* AlNpB₄ (space group #55): r²SCAN (remark: the magnetic order is undecided) maximum local moment m_max 3.09 μ_B, magnetization 0.00 T, unsigned degree of spin polarisation at EF 0.0 %, energy advantage of parallel spin alignment over the best alternative arrangement -24 meV per magnetic atom
* α-NaOH: r²SCAN cell volume per atom 10.6 Å³ per atom [expt.: NaOH (P21/m): volume 10.98 Å³/atom (diffraction)]
* Y₂RbF₇ (space group #65): an estimate of Eu²⁺'s light (r2SCAN+U ΔSCF and a learned potential's force constants, scaled to measurement) predicted 5d → 4f emission energy Eem of Eu²⁺ 2.96 eV
* c-BN, at p = 6 GPa: GFN1-xTB (tight binding) cell volume per atom 5.8 Å³ per atom [expt.: BN (F-43m) at ambient pressure: volume 5.91 Å³/atom (diffraction)]
* rhombohedral NbNaO₃ (space group #161): r²SCAN elastic shear modulus 52.7 GPa, Young's modulus E 138 GPa
* K2AgAsCl6 (space group Fm-3m): HSE06 computed E_gap 2.11 eV
* GaRaSiH (space group #156): HSE06 computed minimum direct band gap 1.42 eV
* alpha-Sn, +1.5% isotropic strain within the (001) plane: rSCAN density of states within about 0.2 eV of the Fermi energy 0.037 states/eV per atom
* Sb₂O₃ (space group #137): r²SCAN calculated density 5.78 g/cm³, energy relative to the most stable decomposition products 55 meV atom⁻¹, E_coh 4.07 eV/atom [expt.: Sb2O3 (phase not stated): density 5.67 g/cm³ (powder, white pigment, printed as relative density), cohesive energy 4.14 eV per atom (heats of formation)]
* NiSrSi₃ (space group #107): PBE cell volume per atom 17.3 Å³ per atom
* As₂O₃ (space group #220): r²SCAN ΔHf -1.17 eV/atom [expt.: As2O3 (porcelain-like): formation enthalpy -156.4 kcal/mol (from crystalline arsenic)]
* zinc-blende CdSe (space group #216): bond-order (force field) cell volume per atom 27.6 Å³ per atom [expt.: CdSe (P63mc): volume 28.05 Å³/atom (diffraction)]
* atokite (SnPd₃): PBEsol lowest optical phonon frequency at Γ (imaginary shown as negative) 114.4 cm⁻¹
* KIF₄ (space group #140): PBE calculated density 3.25 g/cm³, E_coh 3.09 eV/atom
* MoTiB₄ (space group #191): r²SCAN highest zone-centre vibrational wavenumber excluding the longitudinal-optical (LO) shift 853 cm⁻¹, lowest optical phonon frequency 179 cm⁻¹, rms vibrational wavenumber 522 cm⁻¹
* BaMg2RhH8 (space group Pmmm), wavelength: 633, thickness: 10: PBEsol b* -8, CIE 1976 a,b chroma 18, solar absorptance αs (flat surface) 62 %, visible light transmittance of a film 10 nm thick 91 %, photon-energy span of the hyperbolic band 0.06 eV, polarised reflectance contrast ΔR at 633 nm 26 points